{"formula": "D03-ordered Fe3Co", "case": "T/K = 600", "xc": "DFT-r2SCAN", "cubic anharmonic force as a percentage of the harmonic force at classical thermal displacements": 15, "percentage of the inverse lifetime of heat-carrying phonons due to four-phonon collisions": 27, "percentage contribution of tunneling to thermal conductivity": 2}
{"formula": "tetragonal strontium magnesium gold silicide SrMgAu2Si", "sg": "I-4m2", "xc": "DFT-r2SCAN", "Drude plasma frequency [eV]": 4.66, "root-mean-square Fermi velocity [×10⁵ m/s]": 6.83, "resistivity–mean free path product (ρλ) [×10⁻¹⁶ Ω m²]": 16.5, "ω_p,min [eV]": 4.31, "ω_p,max [eV]": 4.82, "resistivity scaling figure of merit ρλ for the best axis [×10⁻¹⁶ Ω m²]": 15.2}
{"formula": "orthorhombic RbBe2PH2", "sg": "Cmcm", "xc": "r2SCAN shifted to the HSE06 gap", "E_onset (direct absorption, α = 1/μm) [eV]": 4.07, "calculated blueshift of the absorption onset from the bandgap [eV]": 0.79, "E_onset (direct absorption, α = 10/μm) [eV]": 4.59, "optical absorption coefficient for vertical transitions at a wavelength of 589 nm [per μm]": 0.00, "ideal PCE at 0.5 μm absorber thickness (direct transitions only) [%]": 0.1}
{"formula": "trigonal DyYGeCl2", "sg": "P3m1", "xc": "r2SCAN+rVV10 shifted to the HSE06 gap", "refractive index at 589 nm (E ⊥ c)": 2.06, "n_c(589 nm)": 3.17}
{"formula": "monoclinic Ca2InSbO6", "sg": "P21/c", "xc": "DFT-HSE06", "calculated smallest valence-to-conduction band separation at the same k-point [eV]": 4.19, "bandgap calculated with spin–orbit coupling (SOC) [eV]": 4.10, "calculated lowest direct energy gap with spin–orbit effects [eV]": 4.19, "measured": "band gap 4.5 eV (powder, diffuse reflectance)"}
{"formula": "trigonal Ba2CN2F2", "sg": "P-3m1", "xc": "B1WC", "atomic volume [Å^3/atom]": 19.5}
{"formula": "hexagonal Sm-Ag-Pb compound SmAgPb", "sg": "P63mc", "xc": "DFT-r2SCAN", "formation energy from the elements [eV/atom]": -0.57}
{"formula": "trigonal zinc antimonate", "sg": "P-31m", "xc": "LDA (VWN)", "calculated E_g (direct) [eV]": 1.523, "measured": "ZnSb2O6 (tri-rutile, P42/mnm): band gap 3.38 eV (single crystal, optical absorption)"}
{"formula": "orthorhombic rubidium gold iodide Rb3AuI4", "sg": "Cmmm", "xc": "SOGGA11-X", "calculated E_g (direct) [eV]": 5.024}
{"formula": "hexagonal Li-Mn-Pd compound LiMnPd2", "sg": "P-6m2", "xc": "DFT-r2SCAN", "largest local moment [μ_B]": 4.05, "magnetization [T]": 0.00, "Fermi-level spin polarization magnitude [%]": 0.00, "E(lowest non-FM order) − E(FM) [meV per magnetic atom]": -140}
{"formula": "trigonal FrK2At3", "sg": "P-3m1", "xc": "r2SCAN shifted to the HSE06 gap + spin-orbit coupling", "E_onset (direct absorption, α = 1/μm) [eV]": 2.97, "calculated blueshift of the absorption onset from the bandgap [eV]": 0.03, "E_onset (direct absorption, α = 10/μm) [eV]": 4.33, "optical absorption coefficient for vertical transitions at a wavelength of 589 nm [per μm]": 0.00, "ideal PCE at 0.5 μm absorber thickness (direct transitions only) [%]": 4.8}
{"formula": "NaTlAg2Cl6", "sg": "R3", "xc": "r2SCAN+rVV10", "average electron effective mass [mₑ]": 0.64}
{"formula": "hexagonal yttrium iron germanide YFe3Ge2", "sg": "P63/mmc", "xc": "DFT-r2SCAN", "Bader volume averaged over Y sites [Å3]": 16.1, "Bader volume averaged over Fe sites [Å3]": 13.0, "Bader volume averaged over Ge sites [Å3]": 20.4}
{"formula": "tetragonal TiNbSi2As2", "sg": "P4mm", "xc": "DFT-HSE06", "elastic stiffness c33 [GPa]": 337.1, "elastic stiffness c44 [GPa]": 91.07, "ν_VRH": 0.213, "longitudinal wave velocity of the polycrystalline aggregate [km/s]": 7.056, "transverse elastic wave velocity in the polycrystal [km/s]": 4.261, "Debye characteristic temperature from elastic data [K]": 560.6}
{"formula": "hexagonal zinc sulfide", "case": "+3% biaxial strain parallel to (11-20)", "xc": "GW (G0W0 from LDA)", "calculated E_g (direct) [eV]": 3.038, "measured": "unstrained ZnS (2H, P63mc): band gap 3.91 eV (2 K, gap at Gamma)"}
{"formula": "hexagonal Nb-Ir-Co compound NbIrCo", "sg": "P63/mmc", "case": "at p = 8 GPa", "xc": "DFT-HSE06", "average DOS within approximately ±0.2 eV of the Fermi level [states/eV per atom]": 0.498}
{"formula": "tetragonal yttrium iridium gold germanide Y2Ir3AuGe4", "sg": "P-4m2", "xc": "DFT-r2SCAN", "interband ε_2 at 0.5 eV": 62, "interband ε_2 at 0.75 eV": 54, "interband ε_2 at 1 eV": 41, "interband ε_2 at 1.25 eV": 30, "interband ε_2 at 1.5 eV": 19, "interband ε_2 at 2 eV": 10}
{"formula": "monoclinic Li2Ni3(P2O7)2", "sg": "P21/c", "xc": "r2SCAN+U", "11 component of the elastic stiffness tensor in Voigt notation [GPa]": 156, "12 component of the elastic stiffness tensor in Voigt notation [GPa]": 57.6, "13 component of the elastic stiffness tensor in Voigt notation [GPa]": 47.3, "22 component of the elastic stiffness tensor in Voigt notation [GPa]": 165, "23 component of the elastic stiffness tensor in Voigt notation [GPa]": 61.0, "33 component of the elastic stiffness tensor in Voigt notation [GPa]": 168}
{"formula": "monoclinic TlLaP2S6", "sg": "P21/c", "xc": "r2SCAN+rVV10", "calculated smallest valence-to-conduction band separation at the same k-point [eV]": 2.92, "bandgap calculated with spin–orbit coupling (SOC) [eV]": 2.79}
{"formula": "cubic V-Pd-Sn compound V6PdSn", "sg": "Pm-3", "xc": "DFT-r2SCAN", "bandgap calculated with spin–orbit coupling (SOC) [eV]": 0.00}
{"formula": "rhombohedral rubidium sodium thulium fluoride RbNa2TmF6", "sg": "R3", "case": "native F interstitial", "xc": "r2SCAN with HSE06 band edges", "ZPL position for electron capture by a center of charge 0 [eV]": 6.22, "structural relaxation energy after a defect of charge 0 captures an electron [eV]": 2.57, "average phonon energy for electron capture in charge state 0 [meV]": 49, "lower bound to the Huang-Rhys S factor for electron capture at a centre in charge state 0": 52.9, "classical electron capture barrier for charge state 0 [eV]": 1.29, "PL peak position for radiative electron capture by the 0 charge state [eV]": 3.65}
{"formula": "orthorhombic Ti3O3N2", "sg": "Cmcm", "case": "missing Ti atom, Wyckoff position 4c at (0, 0.2, 0.25)", "xc": "r2SCAN with HSE06 band edges", "remark": "further charges may be stable", "emission linewidth at 300 K for hole capture by the 0 charge state [eV]": 0.64}
{"formula": "CuS2(110) on HgCdTe2(100) [zincblende (110)]", "xc": "r2SCAN+rVV10", "remark": "this method failed a lab check: work of separation", "W_sep [J m-2]": 0.37}
{"formula": "cubic La-Mg compound La6Mg23", "sg": "Fm-3m", "xc": "DFT-r2SCAN", "calculated bandgap [eV]": 0.00}